First-principles data

With r²SCAN, we obtain for Ti11O18 (P1) (remark: the magnetic order is undecided) a net magnetic moment μ of 0.01 Bohr magnetons per atom.
With GGA-PBEsol, we obtain for CsO (Cmce) (+0.75% uniaxial strain along [010]) (remark: without LO-TO splitting) a highest optical phonon frequency at Γ of 837 cm⁻¹. Measurements on unstrained CsO (Immm) find a highest zone-centre phonon of 742 cm⁻¹ (by Raman scattering).
Calculations on a Ba2CaWO6 (112) [I4/m]/ZnTe (110) [F-43m] heterostructure with r2SCAN+rVV10 with HSE06 band edges yield a valence band offset E_v(Ba2CaWO6) − E_v(ZnTe) of -2.57 eV and a conduction band offset E_c(Ba2CaWO6) − E_c(ZnTe) of -0.36 eV.
With r2SCAN with spin–orbit coupling, we obtain for holes in BaS2 (barium disulfide) (C2/c) a (S²σ/τ)_max at T = 300 K of 17 ×10¹⁰ W/(m K² s), a (S²σ/τ)_max at T = 600 K of 33 ×10¹⁰ W/(m K² s) and a (S²σ/τ)_max at T = 900 K of 40 ×10¹⁰ W/(m K² s).
With r²SCAN, we obtain for Ca5PdPt2 (I4/mcm) a ρλ along the worst axis of 42.4 ×10⁻¹⁶ Ω m².
Calculations on LaAg2Al2 (I4/mmm) with LDA yield a density of electronic states g(E) within roughly 0.2 eV on either side of the Fermi level of 0.588 states/eV per atom.
Calculations on SrEuH2Cl2 (P4mm) with r²SCAN yield a single-crystal elastic constant C11 of 83.0 GPa, a single-crystal elastic constant C12 of 23.6 GPa, a single-crystal elastic constant C13 of 30.6 GPa, a single-crystal elastic constant C33 of 62.1 GPa, a single-crystal elastic constant C44 of 30.1 GPa and a single-crystal elastic constant C66 of 32.6 GPa.
With r²SCAN, we obtain for BiWSbO6 (C2) a mean Bader charge on bismuth atoms of 2.02 e, a mean Bader charge on tungsten atoms of 3.11 e, a mean Bader charge on antimony atoms of 2.00 e and a mean Bader charge on oxygen atoms of -1.19 e.
Calculations on a Sb-site vacancy in BaSb2Se4 (P2_1/c) (4e site at (0.4, 0.03, 0.59), most favorable growth conditions for the defect) with r2SCAN+rVV10 with HSE06 band edges yield a formation energy at the VBM for charge state +1 of 0.52 eV, a formation energy at the VBM for charge state -1 of 1.43 eV and a formation energy at the VBM for charge state -3 of 2.87 eV.
With r2SCAN+D3(BJ)-ATM, we obtain for MgTiF6 (magnesium fluorotitanate) (C2/m) a static relative permittivity of 6.2.
Calculations on MgZn4O5 (P3m1) with r2SCANh, of the electrons alone, at long wavelengths yield a birefringence magnitude of 0.003 and a refraction index of 1.905.
Calculations on Ag5Au2 (I4/mmm) with r2SCAN+SOC yield a cell volume per atom of 17.3 A^3/atom.